Calculated properties

Na2ZnSn2S6 (Fdd2) by HSEsol → lattice constant a 12.920 Å, lattice constant b 23.480 Å, lattice constant c 7.281 Å [measured: a = 12.951, b = 23.58, c = 7.285 Å (293 K, diffraction, on the paper's own axes)]
AgAlO2 (Pna2_1), Ca(Ag) center, sublattice concentration 1/8 by r²SCAN → lattice constant a 5.431 Å, lattice constant b 7.032 Å, lattice constant c 5.397 Å, mean distance from the doped site to its 4 nearest neighbours 2.327 Å, change in volume per atom 1.190 %
CdHg4Zn3Te8 (Cmm2) by r²SCAN → lattice constant a 9.070 Å, lattice constant b 9.070 Å, lattice constant c 12.74 Å
monoclinic GeP (C2/m) by HSEsol → lattice constant a 15.793 Å, lattice constant b 3.602 Å, lattice constant c 9.352 Å, cell angle β 104.63 degrees [measured: a = 15.14, b = 3.638, c = 9.19 Å (on the paper's own axes)]